DFT results

Crystal & Symmetry & System & Functional & Remark & Result & measured \\
\hline
LaTiOsO$_{6}$ & P312 & - & r²SCAN & - & heat of formation -2.6 eV atom⁻¹ & - \\
Ta$_{10}$W & C2/m & - & r²SCAN & - & calculated E$_{g}$^SOC 0.00 eV & - \\
TlAsF6 & R-3 & (01-12) surface & r²SCAN+rVV10 & - & surface energy σ 0.2 J/m^2 & - \\
Ca5Ga4Sn & P4/mmm & - & MACE-MPA-0 (machine-learned potential) & - & Voigt–Reuss–Hill shear modulus 27.27 GPa; Young's modulus (Voigt–Reuss–Hill average) 65.09 GPa; C$_{11}$ 60.40 GPa; C$_{12}$ 19.13 GPa; C$_{13}$ 24.53 GPa; C$_{33}$ 61.92 GPa & - \\
Bi$_{2}$TeO$_{6}$ & Cmce & - & r²SCAN & - & m$_{h}$* (harmonic average over directions) 2.716 m_e; median of the energy distribution of optical transitions 7.382 eV & - \\
LiTa$_{2}$Te$_{4}$ & C2/m & - & r²SCAN+rVV10 & - & distance between the nearest tantalum and tellurium atoms 2.77 angstrom; distance between the nearest lithium and tellurium atoms 2.80 angstrom & - \\
V$_{2}$O$_{5}$ (vanadium pentoxide) & Cc & Ti substitutional on vanadium (Ti$_{\mathrm{V}}$), Wyckoff site 4a, (x, y, z) = (0.2, 0.27, 0.71), atomic chemical potentials minimizing the defect formation energy & r²SCAN with HSE06 band edges & further charges may be stable & formation energy (charge 0, Fermi level at VBM) 2.19 eV; formation energy (charge -1, Fermi level at VBM) 3.29 eV & - \\
Y4GaSbN & Cmcm & 121Sb Mössbauer spectrum & r²SCAN & - & Sb isomer shift relative to InSb 1.82 mm/s; electric quadrupole interaction parameter eQV_zz for antimony 3.22 mm/s; Sb-site V$_{zz}$ -7.35 ×10²¹ V/m²; Sb quadrupolar asymmetry parameter η$_{Q}$ 0.29 & - \\
Ca$_{3}$GeSi$_{2}$O$_{9}$ & P-1 & - & r²SCAN & - & number of electrons in occupied 4s states per Ge atom 0.6; barycentre of the filled part of the Ge 4s band referenced to the valence band edge E$_{v}$ -7.51 eV; number of electrons in occupied 4p states per Ge atom 1.0; barycentre of the filled part of the Ge 4p band referenced to the valence band edge E$_{v}$ -3.68 eV; number of electrons in occupied 3p states per Si atom 0.9; barycentre of the filled part of the Si 3p band referenced to the valence band edge E$_{v}$ -3.66 eV & - \\
CaNiPt3O8 & R-3m & - & r²SCAN+U & - & √⟨u²⟩ per Cartesian component for Ca at 0 K 0.050 angstrom; √⟨u²⟩ per Cartesian component for Ni at 0 K 0.040 angstrom; √⟨u²⟩ per Cartesian component for Pt at 0 K 0.026 angstrom; √⟨u²⟩ per Cartesian component for O at 0 K 0.050 angstrom & - \\
hexagonal ZrTe(10-11) on hexagonal GaN(10-10), lattice match 2 & - & - & r²SCAN+rVV10 & - & shortest interfacial contact distance 2.16 angstrom; dipole potential step across the interface -0.581 eV & - \\
Zr$_{3}$PdAl$_{3}$Ge$_{2}$ & P-62m & - & r²SCAN & - & λ at the reflectance dip 480 nm; reflectance at the local minimum of the reflection spectrum 46 % & - \\
MgGaF3 & R3m & - & r²SCAN+rVV10 & - & modulus of rigidity (G) 39 GPa; Young's modulus E 99 GPa & - \\
zircon-type LuPO4 & I41/amd & - & r²SCAN+rVV10 & - & isotropic modulus of rigidity 76.9 GPa; isotropic Young's modulus 200 GPa; Poisson coefficient ν in the isotropic approximation 0.302; C$_{11}$ 321 GPa; C$_{12}$ 35.2 GPa; C$_{13}$ 110 GPa & shear modulus 73.3 GPa (Hill average of elastic constants measured by Brillouin scattering), Young's modulus 192.1 GPa (Hill average of elastic constants measured by Brillouin scattering), Poisson's ratio 0.31 (Hill average of elastic constants measured by Brillouin scattering), C11 320 GPa (Brillouin scattering), C12 36 GPa (Brillouin scattering), C13 115 GPa (Brillouin scattering) \\
BaRh$_{2}$Ga$_{2}$ & I4/mmm & - & r²SCAN & - & CIELAB lightness L* 76; color coordinate a* 5; colour coordinate b* -1; C* (CIELAB color) 5 & - \\
Tb$_{3}$CuSnS$_{7}$ & P6$_{3}$ & Ni substitutional on Sn (NiSn) & DD-RSH-CAM & 4f levels left out & (−4/−2) level relative to the valence band maximum 2.71 eV; (−4/−2) level's depth below the conduction band minimum 0.25 eV & - \\